With r2SCAN+rVV10 with HSE06 band edges, we obtain for Te vacancy in Rb2TbScTe4 [P2/m] (site 2n at 0.28 0.5 0.31) (remark: further charges may be stable) a zero phonon line (hole capture at charge +1) of 1.01 eV and a mean phonon energy (hole capture at charge +1) of 18 meV. With r2SCAN+rVV10, we obtain for LiAlTeSe [Cc] an energy above hull of 11 meV/atom, a cohesive energy of 3.67 eV/atom, a density of 3.82 g/cm³ and a formation energy with spin-orbit coupling of -1.021 eV/atom. Calculations on PtAg (110) [P4/nmm] (thickness t = 3.9 Å) with mBEEF (remark: doubtful: it includes the strain energy of another functional's geometry) yield a surface energy of 1.43 J/m2. Calculations on MnPO4·H2O [C2/c] with r2SCAN + spin-orbit coupling yield a magnetic anisotropy constant of 0.59 MJ/m³ and a magnetic anisotropy energy of 0.33 meV per magnetic atom. Calculations on Zr2ON2 [I4/mmm] with r²SCAN yield a mean on site force constant (Zr) of 396 N/m, a mean on site force constant (O) of 193 N/m and a mean on site force constant (N) of 250 N/m. With r²SCAN, we obtain for Sc4Ni2Zn5 [P2/m] a resistivity times mean free path along worst axis of 19.8 ×10⁻¹⁶ Ω m². With r2SCAN+rVV10, we obtain for ZrNbS4 [P2/m] a nearest neighbours (Nb–S) of 2.48 Å and a nearest neighbours (Zr–S) of 2.55 Å. Calculations on olivine NaYGeO4 (010) (outermost layer a half-occupied layer of Na, subsurface O, from the bulk band edges) with HSE yield a surface electron affinity of 1.71 eV. With r²SCAN, we obtain for NiCr2S4 [C2/m] (absolute temperature 600 K) a lattice thermal conductivity within one 100 nm grain (a) of 1.7 W/(m K), a lattice thermal conductivity within one 100 nm grain (b) of 3.1 W/(m K) and a lattice thermal conductivity within one 100 nm grain (c) of 2.4 W/(m K). Calculations on BaNbSb2O8 [P-3m1] with r²SCAN yield a density of 4.604 g/cm³, a mean distance to the nearest neighbour of 1.985 Å, a lattice constant a of 5.899 Å, a lattice constant c of 7.203 Å and a mean distance from the Sb site to its 4 nearest neighbours of 1.914 Å. Calculations on glassy Ta0.74Ti0.26O2.37 with r2SCAN+rVV10 (remark: a learned potential made the glass) yield a density of 6.85 g/cm³. Calculations on Mn2Fe(PO4)3 [C2/c] with r2SCAN+U yield an energy above hull of 76 meV/atom and a density of 3.50 g/cm³. Calculations on K3Ti2Br9 [P21] with r2SCAN+U+rVV10 (remark: elastically unstable) yield an elastic constant (C44) of 0.4 GPa, an elastic constant (C55) of 5.3 GPa, an elastic constant (C66) of -1.6 GPa, an elastic constant (C15) of 0.1 GPa, an elastic constant (C25) of -0.6 GPa and an elastic constant (C35) of 0.3 GPa. With GGA-PBEsol, we obtain for Ru substituting for Ge in pyrite-type GeN2 [Pa-3] (1 in 16) a theoretical widest gap near the Fermi level of 1.833 eV and a theoretical gap between filled and empty levels of 0.031 eV. With rev-vdW-DF2, we obtain for zirconium silicon telluride [P4/nmm] a theoretical band gap of 0.00 eV. With HISS+SOC, we obtain for Hf4CuZnN2 [P-6m2] (remark: doubtful: the k-mesh, or the interpolation on it, may be too coarse) a density of states within about 0.2 eV of the Fermi level of 0.372 states/eV per atom. With MACE-MPA-0 (machine-learned potential), we obtain for MgCu4Zn2Ga [P4/mmm] a lowest optical phonon at the zone centre (negative if imaginary) of 45.40 cm⁻¹. Calculations on Cs2RbInCl6 [Pmmn] with r2SCAN+rVV10 yield a quadrupole coupling size (Rb) of 5.79 MHz, a highest NQR line (Rb) of 3.34 MHz and a field gradient Vzz (In) of 0.00 ×10²¹ V/m². With r2SCAN+rVV10, we obtain for RbNa2YI6 [C2] a volume of 40.8 Å³/atom. Calculations on Ca2Pt4Ge3Sb [P-4m2] with r²SCAN yield a states at Fermi level with spin-orbit coupling of 0.39 per eV per atom. With HSE, we obtain for Sc2I2Br [C2/m] a theoretical band gap of 0.99 eV. With HSE, we obtain for Cu2Ge [Pnma] a theoretical band gap of 0.00 eV. When WP (Pnma) is measured, the Debye temperature is 472 K (single crystal, calorimetric, low-temperature specific heat). With PET-OMAD-S (machine-learned potential), we obtain for tungsten monophosphide [P-6m2] an elastic constant C44 of 188.4 GPa, a highest zone-centre vibration of the computed cell of 405.3 cm⁻¹, a Poisson's ratio (Hill average) of 0.282, a longitudinal speed of sound in a polycrystal of 5.723 km/s, a transverse speed of sound in a polycrystal of 3.153 km/s and an elastic Debye temperature of 431.6 K. With SevenNet-l3i5 (machine-learned potential), we obtain for Ba2CaB2S6 [C2/m] a shear modulus (Hill average) of 14.07 GPa, a Young's modulus (Hill average) of 37.05 GPa, a Poisson's ratio (Hill average) of 0.316, a longitudinal speed of sound in a polycrystal of 4.029 km/s, a transverse speed of sound in a polycrystal of 2.090 km/s and an elastic Debye temperature of 238.9 K. With r²SCAN, we obtain for Mo3Rh3Pt2 [Pmmm] a volume of 14.6 Å³/atom. Calculations on ScAuGe [F-43m] (elements: metals) with r²SCAN yield an energy of the cheapest swap of two unlike atoms of 2.23 eV. With r2SCAN+rVV10, we obtain for PdSb4 [P21/c] a mean Bader basin volume (Pd) of 20.4 Å³ and a mean Bader basin volume (Sb) of 27.8 Å³. Calculations on KNa2InCl4 [P2/m] with r2SCAN+rVV10 yield an electrons per atom (filled shells, K 3p) of 6.0, a band centre from the valence band top (filled shells, K 3p) of -12.82 eV, an electrons per atom (filled shells, In 5s) of 1.9, a band centre from the valence band top (filled shells, In 5s) of -2.13 eV, an electrons per atom (filled shells, In 5p) of 0.8 and an electrons per atom (filled shells, Cl 3p) of 5.7. Calculations on O vacancy in Sr2ScGaO5 [Ima2] (site 8c at 0.01 0.75 0.25) with r2SCAN with HSE06 band edges (remark: further charges may be stable) yield a transition level above valence band (+2/+1) of 3.04 eV, a transition level below conduction band (+2/+1) of 1.47 eV, a transition level above valence band (+1/0) of 4.07 eV and a transition level below conduction band (+1/0) of 0.43 eV. With r2SCAN shifted to the HSE06 gap, we obtain for Sr3AlSbO7 [I4mm] an onset of direct absorption at 1 per μm of 3.53 eV, a theoretical onset above band gap of 0.67 eV, an onset of direct absorption at 10 per μm of 6.22 eV, a direct absorption at 589 nm of 0.00 per μm and an efficiency of an ideal solar cell 0.5 μm thick by direct absorption of 0.8 %. Calculations on Mg5NbRh6 [Cmmm] with r²SCAN yield a shear modulus of 71.9 GPa, a Young's modulus of 185 GPa, a Poisson ratio of 0.28, a density of 7.72 g/cm³, a hydrostatic bulk modulus of 142 GPa and a universal anisotropy index of 0.07. With r2SCAN+rVV10, we obtain for RbCdNpTe3 [P21/m] a mean Bader charge (Rb) of 0.80 e, a mean Bader charge (Cd) of 0.50 e, a mean Bader charge (Np) of 1.66 e and a mean Bader charge (Te) of -0.99 e.